First-principles data

formula, space group, case, theory, remark, result, measured
SrMoO4 (strontium molybdate), P2_1/c, -, r²SCAN, without LO-TO splitting, highest phonon wavenumber at q = 0 (without LO–TO splitting) 928 cm⁻¹, SrMoO4 (I41/a): highest zone-centre phonon 888 cm⁻¹ (spontaneous Raman)
SrCuSi3, I4mm, -, r²SCAN, -, occupation n_3d per Cu atom 9.7; mean energy of the filled copper 3d states measured from the Fermi level -4.09 eV; occupation n_3p per Si atom 3.0; mean energy of the filled silicon 3p states measured from the Fermi level -3.85 eV, -
HfNa2GeO5, P2_1/c, non-spin-polarized, r²SCAN, -, theoretical density 4.85 g/cm3; E_coh per atom 5.46 eV/atom, -
VSiO3, R-3, (0001) surface, r2SCAN+U, -, surface ionisation energy 3.15 eV, -
In0.25Ga0.75As0.875Sb0.125/GaAs heterostructure on In0.6875Al0.3125P(001), -, -, HSE06+SOC, -, ΔE_c (GaAs relative to In0.25Ga0.75As0.875Sb0.125) 0.175 eV; ΔE_v (In0.25Ga0.75As0.875Sb0.125 relative to GaAs) 0.142 eV; calculated band gap of In0.25Ga0.75As0.875Sb0.125 0.729 eV; calculated band gap of GaAs 1.046 eV, -
Zn8Cu4Mg, I4/mmm, -, r²SCAN, -, EFG V_zz (Mg) 0.01 ×10²¹ V/m²; EFG V_zz (Cu) -3.29 ×10²¹ V/m²; copper electric field gradient (EFG) asymmetry parameter 0.36; magnitude of the Cu quadrupole coupling constant 17.5 MHz; Cu NQR frequency ν_NQR (highest line) 8.92 MHz, -
BiHg4Sr4K8Sb3As4, Pm, -, r2SCAN+rVV10, -, modulus of elasticity in shear 17 GPa; E 41 GPa, -
ordered Ge0.4375Si0.5625, P1, -, r²SCAN, -, E above hull 8 meV atom⁻¹; E_coh per atom 4.32 eV/atom; theoretical density 3.73 g/cm3, -
ErPO4 (erbium phosphate), I4_1/amd, O_{i} center, DD-RSH-CAM, 4f levels left out, charge-state transition level (+1/0) referenced to the VBM 2.34 eV; charge-state transition level (+1/0) under the CBM 7.78 eV; charge-state transition level (0/−1) referenced to the VBM 5.51 eV; charge-state transition level (0/−1) under the CBM 4.61 eV; charge-state transition level (−1/−2) referenced to the VBM 5.81 eV; charge-state transition level (−1/−2) under the CBM 4.31 eV, -
Pd9Pt2Bi, P4/mmm, -, r²SCAN, -, absolute value of the spin moment μ_S at the Pt site (SOC included) 0.14 μB; total spin magnetic moment with spin-orbit coupling 0.96 μB per formula unit, -
ZnSr3ON2, P4/mmm, at 300 kelvin, r²SCAN, -, lattice thermal conductivity 5.5 W/m-K; lattice thermal conductivity without isotope scattering 5.6 W/m-K; lattice contribution to the thermal conductivity with 100 nm grains 3.9 W/m-K; thermal diffusivity of the lattice 2.8 mm²/s; isochoric volumetric heat capacity 1.97 MJ/(m³ K); specific-heat-weighted anharmonic phonon linewidth in percent of frequency 3.0, -
CsCl-type BeTi, -, (310) face, r²SCAN, -, workfunction 3.87 eV, -
TiWC2, P31m, "Mn_{Ti} center (3-fold site), site fraction 1/9", r²SCAN, -, N(E) within ~0.4 eV of E_F 0.427 states/eV per atom, -
AgKRb2Cl4, Cmcm, -, r2SCAN+rVV10, -, m_e* along a 0.42 m₀; m_e* along c 0.62 m₀; electron effective mass along the b axis 0.63 m₀, -
Nb2ScK3O8, P-3m1, -, r²SCAN, -, formation energy per atom -2.82 eV/atom, -
Y2InGe, P21/m, -, r²SCAN, -, worst-axis ρ_0λ 53.5 ×10⁻¹⁶ Ω m², -
T2-Al2MgC2, -, -, r2SCAN shifted to the HSE06 gap, -, "calculated absorption onset energy minus bandgap 1.34 eV; E_onset (direct absorption, α = 10/μm) 3.93 eV; α_direct at λ = 589 nm 0.00 per μm; maximum theoretical PV efficiency for a 0.5-micrometer-thick absorber (direct absorption only) 0.1 %", -
BiCa4SbS, I4mm, 121Sb Mössbauer spectrum, r2SCAN+rVV10, -, antimony isomer shift referenced to InSb 1.39 mm/s; eQV_zz(Sb) 5.05 mm/s; EFG V_zz (Sb) -11.5 ×10²¹ V/m²; antimony electric field gradient (EFG) asymmetry parameter 0.00, -
Sn3Se3S, P2_1/m, -, r2SCAN+rVV10, -, calculated E_gap 0.00 eV, -
CuLaSrSe2S, Cmcm, -, r2SCAN+rVV10, -, elastic tensor component C11 111 GPa; elastic tensor component C12 36.7 GPa; elastic tensor component C13 27.2 GPa; elastic tensor component C22 74.9 GPa; elastic tensor component C23 38.4 GPa; elastic tensor component C33 100 GPa, -
Al6P2AsSb3, P3m1, "+3% biaxial strain in the (11-20) plane, other dimensions held", PET-OMAD-S (machine-learned potential), -, lowest zone-centre optic mode frequency (negative when imaginary) 36.27 cm⁻¹, -
Sb2GaN2As, P3m1, in the unit cell of In2GaN2As, GGA-PBEsol, -, lowest zone-centre optic mode frequency (negative when imaginary) -27.40 cm⁻¹, -
MnSrBaTe3, Pnma, -, r2SCAN+rVV10, -, first-neighbor distance r(Mn–Te) 2.69 Å; first-neighbor distance r(Sr–Te) 3.41 Å; first-neighbor distance r(Ba–Te) 3.43 Å, -
Sn3InAg4Sr2, P-4m2, -, r²SCAN, -, ε_2^inter(0.5 eV) 59; ε_2^inter(0.75 eV) 35; ε_2^inter(1 eV) 21; ε_2^inter(1.25 eV) 19; ε_2^inter(1.5 eV) 17; ε_2^inter(2 eV) 7.6, -
Dy2OS2, P2_1/c, -, r²SCAN, -, electron effective mass along the b axis 1.3 m₀; effective mass m_n* for electrons 12° away from the c axis 2.4 m₀; m_e* (12° from a*) 11 m₀, -
MnBaSb2, I4/mmm, (105) face, r²SCAN, -, surface formation energy 0.52 J m⁻², -
GeHfO3, Pm-3m, at 6 GPa, GGA-PBEsol, -, mean atomic volume 13.0 Å3/atom, -
TiSr2O3F2, P4/nmm, -, GGA-PBEsol, -, average electron effective mass 0.82 m₀, -
AlSr2BaO4F, I4/mcm, S_{F} center, r2SCAN with HSE06 band edges, -, zero-phonon line energy E_ZPL for capture of an electron by the defect with charge 0 5.09 eV; lattice relaxation energy for electron capture by the 0 charge state 0.76 eV; average phonon energy ⟨ħω⟩ for electron trapping at a defect of charge 0 47 meV; lower bound on the electron–phonon coupling strength (Huang–Rhys S) for electron capture at defect charge 0 16.1; classical energy barrier to non-radiative electron capture by the defect in charge state 0 6.17 eV; luminescence band maximum for radiative capture of an electron by the defect with charge 0 4.33 eV, -
CdAlSbS, R3m, electrons, r2SCAN+SOC, "The undoped crystal's own electrons and holes change the coefficient by 10 μV/K or more up to 10¹⁸ per cm³ at 900 K, and the second set's often at heavier doping and lower temperature too. Those values hang on the gap, and on giving electrons and holes the same relaxation time. r2SCAN usually makes a gap too narrow. HSE06 gives these bands a gap of 0.83 eV", Seebeck coefficient at 600 K and a carrier concentration of 1e+18 cm⁻³ -359 μV K⁻¹; Seebeck coefficient at 600 K and a carrier concentration of 1e+19 cm⁻³ -182 μV K⁻¹; Seebeck coefficient at 600 K and a carrier concentration of 1e+20 cm⁻³ -61 μV K⁻¹, -
MgMn2P2O8, C2, -, HSE, -, "calculated smallest direct band-gap energy E_g,dir 5.04 eV", -
NbDySr2O6, P2_1/c, -, r²SCAN, -, phonon contribution to the Helmholtz free energy (T = 50 K) 55 meV atom⁻¹; phonon contribution to the Helmholtz free energy (T = 100 K) 52 meV atom⁻¹; phonon contribution to the Helmholtz free energy (T = 200 K) 40 meV atom⁻¹; phonon contribution to the Helmholtz free energy (T = 298 K) 20 meV atom⁻¹; phonon contribution to the Helmholtz free energy (T = 600 K) -82 meV atom⁻¹; phonon contribution to the Helmholtz free energy (T = 1000 K) -273 meV atom⁻¹, -